1. rhombohedral Ba2SrBiO6 (barium strontium bismuth oxide) (space group R-3): r2SCAN field gradient Vzz (O) 5.96 ×10²¹ V/m², field gradient's asymmetry (O) 0.21, quadrupole coupling size (O) 3.69 MHz, highest NQR line (O) 1.10 MHz
2. MgTiNi2Sb2 (space group I-42d), holes: r²SCAN + spin-orbit coupling (remark: The undoped crystal's own electrons and holes change the coefficient by 10 μV/K or more up to 10¹⁹ per cm³ at 600 K and up to 10²⁰ at 900 K, and the second set's often at heavier doping and lower temperature too. Those values hang on the gap, and on giving electrons and holes the same relaxation time. HSE06 gives these bands a gap of 0.54 eV) highest power factor over relaxation time (with a coefficient of at least 100 microvolt per K, 300 K) 13 ×10¹⁰ W/(m K² s)
3. tetragonal MoZnSr2O6: r2SCAN gap slope with pressure -13.6 meV/GPa, computed gap slope with log volume 2.03 eV, hydrostatic bulk modulus 149 GPa
4. tetragonal Sc4Hf2TlIn intermetallic (space group P4/mmm), (2,2) superlattice: r2SCAN density of states within about 0.4 eV of the Fermi level 0.947 states/eV per atom
5. rhombohedral Rb6SnF12 (rubidium tin fluoride) (space group R-3): r2SCAN states at the Fermi level 0.76 per eV per atom
6. K2HSeI (space group P21/m): PBEsol electron effective mass 0.33 m_e
7. melt-quenched amorphous B0.42Si0.4Al0.18O0.713N0.658: r2SCAN (remark: a learned potential made the glass) static dielectric constant 5.902
8. orthorhombic RbMnO4 (rubidium manganese oxide) (space group Pnma): r2SCAN mean Bader charge (Rb) 0.92 e, mean Bader charge (Mn) 2.07 e, mean Bader charge (O) -0.75 e
9. triclinic BaSr2CrF8 (barium strontium chromium fluoride) (space group P-1): r²SCAN+U and HSE06 electronic permittivity 2.19, ionic permittivity 5.15, refractive index 1.48, birefringence 0.018, reflectance below the gap 0.037, electronic polarisability 13.4 Å³ per formula unit
10. tetragonal PtNiSi (platinum nickel silicide) (space group P4/nmm): MACE-MPA-0 (machine-learned potential) lowest optical phonon at the zone centre (negative if imaginary) 87.66 cm⁻¹
11. cubic MgLa2Al intermetallic (space group Fm-3m), (110) surface, 13.5 Å thick film: r²SCAN+SOC density of states within about 0.2 eV of the Fermi level 0.912 states/eV per atom
12. monoclinic SrYF5 (strontium yttrium fluoride) (space group C2/c): r2SCAN highest polar longitudinal frequency 512 cm-1
13. orthorhombic CaAg2ZnIn intermetallic (space group Imm2): r2SCAN interband ε2 (3 eV) 5.5, interband ε2 (5 eV) 4.1
14. SiB3 (space group Imma): HSE06 computed band gap 2.18 eV [experiment: band gap = 2.0 eV (diffuse reflectance)]
15. cubic Y3ScO6 (yttrium scandium oxide) (space group Ia-3), 300 K: r2SCAN lattice thermal conductivity 8.9 W/(m K), isotopically pure lattice thermal conductivity 8.9 W/(m K), lattice thermal conductivity in 100 nm grains 5.2 W/(m K), lattice thermal diffusivity 3.8 mm²/s, isochoric heat capacity 2.34 MJ/(m³ K), heat capacity weighted anharmonic linewidth percent of frequency 1.7
16. cubic LiAg3TiS4 (lithium silver titanium sulfide) (space group P-43m): MS-B86bl volume 23.4 Å³/atom